Values from experiment

Cs2MgGe3Se8 (P212121, 56 atoms per cell, 293 K, diffraction) | measured | volume of the unit cell 1733 Å³, or 30.95 Å³ per atom
Sm5Ga3 (P4/ncc, 32 atoms per cell, 293 K, diffraction) | measured | volume of the unit cell 863.8 Å³, or 26.99 Å³ per atom